Simulation summary

1. CaPdAlSi2 [I-4m2]: first-order quasi-harmonic phonons in HSE06 (with r²SCAN's k-mesh correction) mean linear thermal expansion at 300 K by HSE06 14.2 10⁻⁶/K, mean linear thermal expansion from 300 to 1000 K by HSE06 15.2 10⁻⁶/K, mean Grüneisen parameter at 300 K by HSE06 1.95, thermal pressure coefficient at 300 K by HSE06 4.10 MPa/K, Reuss bulk modulus at 300 K by HSE06 92.9 GPa, heat capacity at constant pressure at 300 K by HSE06 115.0 J/(mol K)
2. CuZrNS [R-3m]: first-order quasi-harmonic phonons in HSE06 (with r²SCAN's k-mesh correction) mean linear thermal expansion at 300 K by HSE06 11.8 10⁻⁶/K, mean linear thermal expansion from 300 to 1000 K by HSE06 12.8 10⁻⁶/K, mean Grüneisen parameter at 300 K by HSE06 2.01, thermal pressure coefficient at 300 K by HSE06 4.91 MPa/K, Reuss bulk modulus at 300 K by HSE06 134.6 GPa, heat capacity at constant pressure at 300 K by HSE06 86.0 J/(mol K)
3. RuPdAs6 [Pn-3]: first-order quasi-harmonic phonons in HSE06 (with r²SCAN's k-mesh correction) mean linear thermal expansion at 300 K by HSE06 6.7 10⁻⁶/K, mean linear thermal expansion from 300 to 1000 K by HSE06 7.2 10⁻⁶/K, mean Grüneisen parameter at 300 K by HSE06 1.28, thermal pressure coefficient at 300 K by HSE06 2.53 MPa/K, Reuss bulk modulus at 300 K by HSE06 123.6 GPa, heat capacity at constant pressure at 300 K by HSE06 184.8 J/(mol K)
4. spinel magnesium orthogermanate (Mg2GeO4): first-order quasi-harmonic phonons in HSE06 (with r²SCAN's k-mesh correction) mean linear thermal expansion at 300 K by HSE06 6.9 10⁻⁶/K, mean linear thermal expansion from 300 to 1000 K by HSE06 8.9 10⁻⁶/K, mean Grüneisen parameter at 300 K by HSE06 1.21, thermal pressure coefficient at 300 K by HSE06 3.53 MPa/K, Reuss bulk modulus at 300 K by HSE06 169.0 GPa, heat capacity at constant pressure at 300 K by HSE06 124.6 J/(mol K) [experiment: bulk modulus = 179 GPa (spinel, single crystal, 298 K, adiabatic)]
5. Mg4Si6O6N6Te [P-43m]: first-order quasi-harmonic phonons in HSE06 (with r²SCAN's k-mesh correction) mean linear thermal expansion at 300 K by HSE06 3.6 10⁻⁶/K, mean linear thermal expansion from 300 to 1000 K by HSE06 5.1 10⁻⁶/K, mean Grüneisen parameter at 300 K by HSE06 0.68, thermal pressure coefficient at 300 K by HSE06 1.29 MPa/K, Reuss bulk modulus at 300 K by HSE06 118.4 GPa, heat capacity at constant pressure at 300 K by HSE06 366 J/(mol K)
6. orthorhombic calcium hafnium oxide (CaHfO3) [Pnma]: first-order quasi-harmonic phonons in HSE06 (with r²SCAN's k-mesh correction) mean linear thermal expansion at 300 K by HSE06 8.1 10⁻⁶/K, mean linear thermal expansion from 300 to 1000 K by HSE06 9.3 10⁻⁶/K, mean Grüneisen parameter at 300 K by HSE06 1.53, thermal pressure coefficient at 300 K by HSE06 3.98 MPa/K, Reuss bulk modulus at 300 K by HSE06 162.0 GPa, heat capacity at constant pressure at 300 K by HSE06 101.5 J/(mol K) [experiment: linear thermal expansion coefficient = 7.28 10⁻⁶/K (298 to 1273 K)]
7. LaNi2P2 [I4/mmm]: first-order quasi-harmonic phonons in HSE06 (with r²SCAN's k-mesh correction) mean linear thermal expansion at 300 K by HSE06 13.7 10⁻⁶/K, mean linear thermal expansion from 300 to 1000 K by HSE06 14.5 10⁻⁶/K, mean Grüneisen parameter at 300 K by HSE06 2.229, thermal pressure coefficient at 300 K by HSE06 5.64 MPa/K, Reuss bulk modulus at 300 K by HSE06 131.7 GPa, heat capacity at constant pressure at 300 K by HSE06 119.0 J/(mol K)
8. CaF2-type nickel disilicide (NiSi2): first-order quasi-harmonic phonons in HSE06 (with r²SCAN's k-mesh correction) mean linear thermal expansion at 300 K by HSE06 10.0 10⁻⁶/K, mean linear thermal expansion from 300 to 1000 K by HSE06 11.2 10⁻⁶/K, mean Grüneisen parameter at 300 K by HSE06 1.73, thermal pressure coefficient at 300 K by HSE06 4.73 MPa/K, Reuss bulk modulus at 300 K by HSE06 154.8 GPa, heat capacity at constant pressure at 300 K by HSE06 65.7 J/(mol K) [experiment: linear thermal expansion coefficient = 12.06 10⁻⁶/K]
9. AlGe2P [Pmm2]: first-order quasi-harmonic phonons in HSE06 (with r²SCAN's k-mesh correction) mean linear thermal expansion at 300 K by HSE06 4.1 10⁻⁶/K, mean linear thermal expansion from 300 to 1000 K by HSE06 4.9 10⁻⁶/K, mean Grüneisen parameter at 300 K by HSE06 0.59, thermal pressure coefficient at 300 K by HSE06 0.98 MPa/K, Reuss bulk modulus at 300 K by HSE06 79.3 GPa, heat capacity at constant pressure at 300 K by HSE06 87.2 J/(mol K)
10. YCoC2 [Amm2]: first-order quasi-harmonic phonons in HSE06 (with r²SCAN's k-mesh correction) mean linear thermal expansion at 300 K by HSE06 7.1 10⁻⁶/K, mean linear thermal expansion from 300 to 1000 K by HSE06 8.4 10⁻⁶/K, mean Grüneisen parameter at 300 K by HSE06 1.41, thermal pressure coefficient at 300 K by HSE06 3.60 MPa/K, Reuss bulk modulus at 300 K by HSE06 165.9 GPa, heat capacity at constant pressure at 300 K by HSE06 73.6 J/(mol K)
11. cubic Laves phase lanthanum dialuminide (LaAl2): first-order quasi-harmonic phonons in HSE06 (with r²SCAN's k-mesh correction) mean linear thermal expansion at 300 K by HSE06 11.59 10⁻⁶/K, mean linear thermal expansion from 300 to 1000 K by HSE06 12.3 10⁻⁶/K, mean Grüneisen parameter at 300 K by HSE06 1.37, thermal pressure coefficient at 300 K by HSE06 2.39 MPa/K, Reuss bulk modulus at 300 K by HSE06 67.2 GPa, heat capacity at constant pressure at 300 K by HSE06 72.0 J/(mol K) [experiment: bulk modulus = 69 GPa, heat capacity = 73.71 J/(mol K) (298 K)]
12. 3R-copper aluminum dioxide (CuAlO2): first-order quasi-harmonic phonons in HSE06 (with r²SCAN's k-mesh correction) mean linear thermal expansion at 300 K by HSE06 6.4 10⁻⁶/K, mean linear thermal expansion from 300 to 1000 K by HSE06 8.4 10⁻⁶/K, mean Grüneisen parameter at 300 K by HSE06 1.13, thermal pressure coefficient at 300 K by HSE06 3.30 MPa/K, Reuss bulk modulus at 300 K by HSE06 169.6 GPa, heat capacity at constant pressure at 300 K by HSE06 71.2 J/(mol K) [experiment: linear thermal expansion coefficient = 4.1 10⁻⁶/K (delafossite, along c, 298 to 1273 K), bulk modulus = 200 GPa (high-pressure X-ray diffraction)]